At the r2SCAN meta-GGA level, W7MoSe16 in P-6m2 shows a powder SHG coefficient of 1.63 pm/V, a largest nonlinear optical coefficient d with fundamental and second harmonic polarised in the same direction of 2.37 pm/V and a Miller coefficient of 0.001 pm/V.
According to DD-RSH-CAM, an In(Cd) center in CdZnGe2P4 in I-4 has a (+/0) charge transition level above the VBM of 1.89 eV and a (+/0) charge transition level below the CBM of 0.02 eV.
According to HSE06 hybrid DFT, BaGd2Se3 in C2/m has a calculated band gap of 0.00 eV.
According to optPBE-vdW, Pb4GeSi7 in P3m1 has a N(E) within ~0.4 eV of EF of 0.361 states/eV per atom.
At the HSE06 hybrid DFT level, L10 FePd in P4/mmm shows a calculated band gap of 0.00 eV.
At the r2SCAN meta-GGA level, TiFeRuSn in F-43m (T = 300 K) shows a Λ_median of heat-carrying phonons of 45 nm, a median phonon group velocity (heat-carrying modes) of 2.9 km s⁻¹ and a median lifetime of heat-carrying phonons of 14 ps.
At the r2SCAN meta-GGA level, Y2Ir4GaGe3 in P-4m2 shows a σ_abs/V for a small spherical nanoparticle in water at λ = 400–700 nm of 17 μm²/μm³ and a σ_abs/V for a small spherical nanoparticle in water at λ = 700–1350 nm of 6.0 μm²/μm³.
At the DFT-LDA level, LaHfP2 in R-3m (remark: doubtful: it includes the strain energy of another functional's geometry) shows a formation energy per atom of -1.47 eV/atom.
According to r²SCAN+rVV10 with HSE06 band edges, tetragonal Si3Ge(112) [diamond structure (110)]/orthorhombic BaTiO3(010) has a valence band discontinuity ΔEv (positive if higher in Si3Ge) of 3.16 eV and a conduction band discontinuity ΔEc (positive if higher in Si3Ge) of 0.47 eV.
According to r²SCAN+rVV10, Y2Sc3Sb2 in C2/m has a ρλ product along the least favorable axis of 136 ×10⁻¹⁶ Ω m².
According to r2SCAN meta-GGA, La2Pd5Ge2 in P4/mmm has an unscreened Drude plasma energy of 3.91 eV, an unscreened plasma energy (minimum over polarisation directions) of 3.61 eV, a lowest bulk plasmon energy of 12.59 eV, a localised surface plasmon Q factor (−ε1/ε2) for 633 nm light of 0.11, a solar-weighted absorptance of an optically thick sample of 45 % and a light transmittance τv of a 10 nm layer of 27 %.
According to r2SCAN meta-GGA, YCu6Al6 in Immm has a σ_abs/V for a small spherical nanoparticle in water at λ = 400–700 nm of 14 μm²/μm³ and a σ_abs/V for a small spherical nanoparticle in water at λ = 700–1350 nm of 5.0 μm²/μm³.
At the DFT (PBEsol) level, Zr6IrBiSb in P-6 shows a formation energy per atom of -0.64 eV/atom.
At the r²SCAN+rVV10 level, Al2SiTe6 in C2/c shows an energy spacing of the two uppermost valence bands of 0.01 eV.
At the r²SCAN+rVV10 level, tetragonal ZnCN2(110) covered by cubic NaCl(110) shows a work of separation (WoS) of 0.434 J m⁻², a closest atomic contact across the interface of 2.37 Å and an interface dipole potential of -0.710 eV.
According to r²SCAN+rVV10, Sr4Se3S in Pm-3m has a shear modulus of 32 GPa and an elastic modulus (E) of 79 GPa.
At the RPA on RPBE's orbitals, for r²SCAN's lowest face level, HfRuSb in F-43m shows an E_surf (RPA) of 1.63 J m⁻².
At the DFT (PBEsol) level, Si2CGe in P3m1 (+0.8% biaxial strain in the (0001) plane) shows a mean atomic volume of 15.2 Å^3/atom.
According to r²SCAN with HSE06 band edges, a Cr(Mg) center in majindeite (Mg2Mo3O8) (on the 2b lattice site, (x, y, z) = (1/3, 2/3, 0)) (remark: further charges may be stable) has an emission bandwidth at room temperature for electron capture by a center of charge +2 of 0.41 eV.
At the r2SCAN meta-GGA level, C16 Zr2Ni in I4/mcm shows an a of 6.469 Å, a unit-cell edge length c of 5.248 Å, a mass density of 7.293 g/cc, an average nearest-neighbor distance of 2.709 Å and an average distance between Ni and its 10 nearest neighbours of 2.726 Å. Experimentally, Zr2Ni (I4/mcm) has a = 6.509, c = 5.259 Å (303 K, powder XRD) and a density of 7.234 g/cm³ (single crystal, 293 K).
At the HSE06 hybrid DFT level, O vacancy in LiNbO3-type ZnTiO3 in R3c shows a (2+/0) charge transition level above the VBM of 3.37 eV, a (2+/0) charge transition level below the CBM of 1.20 eV, a (0/-) charge transition level above the VBM of 3.98 eV and a (0/-) charge transition level below the CBM of 0.59 eV.
According to r²SCAN+rVV10, Cs2K3NpS6 in C2/m has a mean atoms-in-molecules (AIM) charge on Cs of 0.78 e, a mean atoms-in-molecules (AIM) charge on K of 0.82 e, a mean atoms-in-molecules (AIM) charge on Np of 2.02 e and a mean atoms-in-molecules (AIM) charge on S of -1.01 e.
According to HSE06 hybrid DFT, Br(i) migration in β-Ga2O3 (1+ charge state) has a migration energy barrier along the [0 1 0] direction of 0.20 eV.
According to r²SCAN, of the electrons alone, at long wavelengths, lead-tin yellow type I (Pb2SnO4) in P4_2/mbc has an index of refraction of 2.215 and a Δn of 0.013. In experiments on it, the refractive index is 2.29 (lead-tin yellow type I, at 589 nm).
According to r2SCAN meta-GGA, Fr2AgAlF6 in Fm-3m has a density-of-states mass of conduction electrons of 0.51 m₀, a 300 K effective density of conduction-band states NC of 9.2e+18 cm^-3, a gap to the next-higher conduction band of 3.81 eV, a valence-band hole effective mass of 13 m₀, an effective hole mass for density of states calculations of 29 m₀ and a Nv at room temperature of 3.9e+21 cm^-3.
At the r2SCAN meta-GGA level, the (103) Zr2Ag surface in I4/mmm (top layer Zr2Ag, then Zr2Ag) shows a workfunction of 3.91 eV.
According to r2SCAN meta-GGA, Gd3ZnO in Pm-3m has a DOS at EF of 0.52 per eV per atom.
At the DFT (PBEsol) level, Y6C2NO3 in C2/m (at p = 4 GPa) shows a N(E) within ~0.4 eV of EF of 0.132 states/eV per atom.
According to r2SCAN meta-GGA, MnNiIr2 in P4/mmm has a ρλ product along the least favorable axis of 8.45 ×10⁻¹⁶ Ω m² and a degree of spin polarization of the current of 31 %.
According to HSE06 hybrid DFT, a V(B)-Mg(B) pair in h-BN (remark: Mg_B–v_B(-1) has rearranged away from the named sites; Mg_B–v_B can rearrange into a lower defect) has a total magnetisation (charge state -1) of 1 μ_B.
According to LAK, B2NP in P-4m2 has a mean atomic volume of 8.7 Å^3/atom.
According to r2SCAN meta-GGA, LiBeBO3 in P-1 has an effective electron mass at 13° to the c direction of 0.43 m₀, an effective electron mass at 20° to the a* axis of 0.77 m₀ and a conduction-band effective mass at 22° to the b direction of 0.95 m₀.